Simulation summary

## Mg$_2$Ti$_2$Se$_5$ [I4/mmm, No. 139]
r2SCAN+rVV10 results
largest local moment: 0.75 Bohr magnetons
saturation magnetic polarisation J$_s$: 0.00 T
absolute value of the spin polarization at E$_F$: 0.00 %
energy of the lowest non-ferromagnetic order relative to the ferromagnetic state: -10 meV per magnetic atom

## HgIn$_2$Se$_3$S [P1, No. 1]
r2SCAN+rVV10 results
E$_{hull}$: 16 meV/atom
crystal binding energy relative to isolated atoms: 3.04 eV/atom
density: 5.97 g/cc
formation enthalpy with spin-orbit coupling: -0.583 eV/atom

## Zr$_4$TiGa$_3$ [Pmm2, No. 25]
DFT-r2SCAN results
average interband ε₂ between 800 and 2500 nm: 31

## Li$_2$BaCaSb$_2$ [P-3m1, No. 164]
PET-OMat-S (machine-learned potential) results
lowest optical-branch frequency at the BZ center (negative for an imaginary mode): 67.83 cm^-1
average lattice thermal conductivity at 300 K: 2.053 W/(m·K)
in-plane (⊥ c) lattice thermal conductivity at 300 K: 2.301 W/(m·K)
c-axis lattice thermal conductivity at 300 K: 1.558 W/(m·K)
average lattice thermal conductivity of the isotopically pure crystal at 300 K: 2.075 W/(m·K)

## ScRhPtAu [Pmmm, No. 47]
DFT-r2SCAN results
N(E$_F$) including spin-orbit coupling: 0.77 per eV per atom

## CuSeF [C2/m, No. 12]
r2SCAN+rVV10 results
copper phonon band centre: 158 cm^-1
selenium phonon band centre: 148 cm^-1
fluorine phonon band centre: 235 cm^-1

## Fr$_3$Lu(PO$_4$)$_2$ [P-3m1, No. 164], N atom occupying an O lattice site, lattice site 6i, frac. coords [0.19, 0.81, 0.64]
r2SCAN with HSE06 band edges results
no-phonon line energy for electron trapping by the defect in charge state 0: 3.31 eV
E$_{rel}$ (e⁻ capture at q = 0): 1.32 eV
average vibrational quantum for electron capture by a centre of charge 0: 70 meV
luminescence band maximum for radiative capture of an electron by the defect with charge 0: 1.99 eV
emission FWHM at 300 K for electron capture in charge state 0: 0.77 eV

## CdS [Pm-3n]
r2SCAN+rVV10 results
V$_{zz}$(Cd): -7.41 ×10²¹ V/m²
electric field gradient asymmetry η at the cadmium nucleus: 0.00
V$_{zz}$(S): 0.78 ×10²¹ V/m²
electric field gradient asymmetry η at the sulfur nucleus: 0.00
magnitude of the S quadrupole coupling constant: 1.30 MHz
highest NQR transition frequency for S: 0.651 MHz

## CaCuSb [P63/mmc], interstitial H
DFT-HSE06 results
(1-/0) defect level above the top of the valence band: 0.00 eV
(1-/0) defect level below the bottom of the conduction band: 0.29 eV

## InSbSe [Cm]
r2SCAN+rVV10 with HSE06 band edges results
p-type pinning level above the valence band edge: 0.19 eV
n-type doping limit below the CBM: -0.21 eV

## Pt3Zn [Cmmm]
DFT-r2SCAN results
intraband plasma frequency: 7.03 eV
root-mean-square Fermi velocity: 6.32 ×10⁵ m/s
λ × ρ$_0$: 6.72 ×10⁻¹⁶ Ω m²
minimum plasma frequency: 6.30 eV
ω$_p$,max: 8.04 eV
ρλ product along the best axis: 5.00 ×10⁻¹⁶ Ω m²

## Ag2Ga2TeS3 [C2], Sr on Ag's site
DFT-HSE06 results
(0/1+) defect level above the top of the valence band: 1.89 eV
(0/1+) defect level below the bottom of the conduction band: 0.02 eV

## Pd$_2$Ge [I4/mmm, No. 139]
DFT-r2SCAN results
L*: 81
CIELAB red-green coordinate a*: -1
b* (CIELAB color): 13
CIELAB chroma C*: 13

## monoclinic YTaO$_4$(010) on top of orthorhombic InS(100)
r2SCAN+rVV10 with HSE06 band edges results
valence band offset ΔE$_v$ (positive if lower in InS): -3.04 eV
conduction band offset ΔE$_c$ (positive if lower in InS): 0.703 eV

## SrAu$_2$SnS$_4$ [I222, No. 23], (010) face, AuS$_2$ termination above SrSn
r2SCAN+rVV10 results
change in distance of the outermost S atoms from the slab midplane on relaxation: -0.01 Å
change in distance of the outermost Au atoms from the slab midplane on relaxation: 0.02 Å

## HfPd$_8$Ga$_2$ [C2/m, No. 12]
DFT-r2SCAN results
orbital-resolved DOS at E$_F$ for Hf 5d (eV⁻¹ per Hf atom): 0.74
orbital-resolved DOS at E$_F$ for Pd 4d (eV⁻¹ per Pd atom): 0.24
orbital-resolved DOS at E$_F$ for Ga 4s (eV⁻¹ per Ga atom): 0.12
orbital-resolved DOS at E$_F$ for Ga 4p (eV⁻¹ per Ga atom): 0.41

## La$_3$MgBi$_5$ [P6$_3$/mcm, No. 193]
r2SCAN+rVV10 results
shortest Mg–Bi bond length: 3.07 Å
Bi–Bi nearest-neighbor distance: 3.27 Å
shortest La–Bi bond length: 3.31 Å

## La$_2$NpO$_6$ [C2/m, No. 12]
DFT-r2SCAN results
E$_{hull}$: 26 meV/atom
crystal binding energy relative to isolated atoms: 6.76 eV/atom
density: 7.82 g/cc
formation enthalpy with spin-orbit coupling: -3.531 eV/atom

## CaYCu$_2$Ga$_4$ [Amm2, No. 38]
DFT-r2SCAN results
interband part of Im ε(ω) at a photon energy of 3 eV: 15
interband part of Im ε(ω) at a photon energy of 5 eV: 7.5

## cubic Laves phase ScNi$_2$
PET-OMATPES (a learned potential that was trained on r2SCAN), at its own relaxed structure and not DFT's results
atomic volume: 13 Å3/atom
expt.: volume 13.72 Å³/atom (diffraction)

## tetragonal ZnGa$_2$Te$_4$(100)/cubic PbS(100) stack
r2SCAN+rVV10 results
separation work: 0.253 J m-2
minimum interfacial distance: 3.55 Å
interfacial dipole shift: -0.0154 eV

## CsPb2F5 [I4/mmm], (100) surface, 7.1 Å film
DFT-r2SCAN results
remark: doubtful: the cell's symmetry or starting geometry may have kept it from a lower structure
valence band maximum below the vacuum level: 5.0 eV

## NiSc$_2$B$_4$O$_{10}$ [P2$_1$/c, No. 14]
r2SCAN+U results
bulk-to-shear modulus ratio: 1.56
speed of sound (longitudinal): 9.71 km/s
transverse elastic wave velocity v$_t$: 5.70 km/s
Debye sound velocity v$_D$: 6.32 km/s
characteristic Debye temperature Θ: 930 K
amorphous limit of the lattice thermal conductivity: 2.9 W/(m·K)

## SrPt4P6 [C2/c]
DFT-HSE06 results
calculated energy gap: 0.8 eV